Calculated properties

layered lithium chromium oxide, transition: Néel
functional: r2SCAN linear response
paramagnetic Curie temperature θp from linear-response theory: -359 K
measured: Curie-Weiss temperature = -620 K (from the magnetic susceptibility)

wurtzite manganese(II) oxide
functional: r2SCAN linear response
paramagnetic Curie temperature θp from linear-response theory: -1337 K
measured: MnO (fcc, Fm-3m): Curie-Weiss temperature = -610 K

TiBrCl2 (Cmcm)
functional: r2SCAN linear response
paramagnetic Curie temperature θp from linear-response theory: -482 K

trivanadium pentoxide (P-1), transition: Curie
functional: PBE+U linear response
paramagnetic Curie temperature θp from linear-response theory: 171 K
width of the magnon spectrum calculated by linear response: 186 meV
linear-response spin-wave stiffness constant: 68 meV Å²
measured: V3O5 (C2/c): Curie-Weiss temperature = -97 K (fit above the metal-insulator transition)

BaFeNS (Cmcm)
functional: r2SCAN linear response
paramagnetic Curie temperature θp from linear-response theory: -2436 K